Simulation summary

compound, space group, case, functional, remark, static dielectric constant κ, measured
FeMnO6Ti2, P1, -, PBEsol+U, -, 23, -
AsLaS3, Pna2_1, -, r2SCAN, -, 20, -
Ba2GeTe4, Ama2, -, r²SCAN and r²SCAN+rVV10, -, 12, -
AsO8SbScY, I-4m2, -, PBEsol, -, 20, -
C9H20Br5N, I-4, -, r²SCAN and r²SCAN+rVV10, -, 5, -
GeO4Zn2, Imma, -, PBEsol, doubtful, 13, "GeO4Zn2 (R-3): static permittivity = 7.02 (polycrystal, infrared dispersion analysis)"
Br6InRbZn, P312, -, r2SCAN, -, 8, -
InAl2P2Sb, I-4m2, -, PBEsol, doubtful, 13, -
Na2LiTlI4, Cmmm, -, PBEsol, -, 13, -
ordered GeS0.5Se1.5, C2, -, PBEsol, -, 11, -
EuO4V, I4_1/a, -, r²SCAN and HSE06, -, 18, "EuO4V (I41/amd): static permittivity = 11.6 (polycrystal, microwave dielectric measurement)"
Ba2H3NO6, P-62m, -, r2SCAN, -, 9, -
NdP3O9·3H2O, P-6, -, r2SCAN, -, 6, -
Tb3WO6(BO3), P63, -, r2SCAN, -, 15, -
CaBa4Se3S2, Cm, on the lattice of CaPb4Se3S2, PBEsol, -, 14, -
In2Na2OSe3, C2, on the lattice of Na2Ga2OSe3, r2SCAN, -, 9, -